Calculated properties

Within PBEsol, ordered RbBr₀.₂₅Cl₀.₇₅ [Pm3̄m] is found to have an average ε∞ of 2.439, a directionally averaged linear coefficient of thermal expansion (CTE) at 300 K of 38.73 10⁻⁶/K, an overall Grueneisen parameter (T = 300 K) of 1.645, a constant-pressure heat capacity (Cp) at 300 K of 51.96 J/(mol K), a S(298.15 K) of 99.08 J/(mol K) and a zero-frequency electronic refractive index (directional average) of 1.562.
Within PET-OMAD-S (machine-learned potential), TaNb2B6 [R-3m] is found to have a directionally averaged linear coefficient of thermal expansion (CTE) at 300 K of 7.601 10⁻⁶/K, an overall Grueneisen parameter (T = 300 K) of 1.922, a constant-pressure heat capacity (Cp) at 300 K of 151.92 J/(mol K) and a S(298.15 K) of 129.51 J/(mol K).
V₂Rb₇F₁₁ [I4/mmm] was studied in PET-OMat, harmonic (on a structure that the potential relaxed and DFT didn't), where its edge ratio ν_high/ν_low of the lowest-lying vibrational band gap predicted by an ML potential (1 for a gapless spectrum) equals 1, its MLIP zero-point energy E_ZPE equals 30.6 meV per atom, its vibrational entropy at 298 K from a machine-learning potential equals 736 J/(mol K) and its harmonic heat capacity at 298 K by a learned potential equals 464 J/(mol K).
Experimentally, SrO (Fm-3m) has a linear thermal expansion coefficient of 13.95 10⁻⁶/K (cubic, 298 to 1473 K), a Grüneisen parameter of 1.733 (rock salt, 296 K, thermodynamic, from expansion, bulk modulus and heat capacity), a heat capacity of 45 J/(mol K) (298.15 K, evaluated compilation) and a standard entropy of 54.4 J/(mol K) (298 K). Within PBEsol, rock-salt strontium oxide (SrO) is found to have a directionally averaged linear coefficient of thermal expansion (CTE) at 300 K of 12.81 10⁻⁶/K, an overall Grueneisen parameter (T = 300 K) of 1.639, a constant-pressure heat capacity (Cp) at 300 K of 45.76 J/(mol K) and a S(298.15 K) of 54.84 J/(mol K).
TlRbO₂ [R3̄m] was studied in PET-OMAD-S (machine-learned potential), where its wavenumber of the lowest-lying optical phonon at the Brillouin zone centre (negative if imaginary) equals 71.09 1/cm, its directionally averaged linear coefficient of thermal expansion (CTE) at 300 K equals 16.09 10⁻⁶/K, its CTE perpendicular to c at 300 K equals 15.94 10⁻⁶/K, its αc at 300 K equals 16.39 10⁻⁶/K, its overall Grueneisen parameter (T = 300 K) equals 1.681 and its constant-pressure heat capacity (Cp) at 300 K equals 92.36 J/(mol K).
SrCaNi2P2 [P63/mmc] was studied in a learned potential, harmonic, on a structure that the potential relaxed and DFT didn't, where its edge ratio ν_high/ν_low of the lowest-lying vibrational band gap predicted by an ML potential (1 for a gapless spectrum) equals 1.29, its MLIP zero-point energy E_ZPE equals 35.9 meV per atom and its vibrational entropy at 298 K from a machine-learning potential equals 180.6 J/(mol K).
As measured, SiC (phase not stated) has a standard entropy of 16.61 J/(mol K) (298.15 K). Within PBEsol, SiC (silicon carbide) [P6̄m2] is found to have a S(298.15 K) of 19.536 J/(mol K).
Within PBEsol, harmonic, at constant volume, Rh2BeH2 [P4/mmm] is found to have a harmonic Cv(298 K) from PBEsol of 77.0 J/(mol K).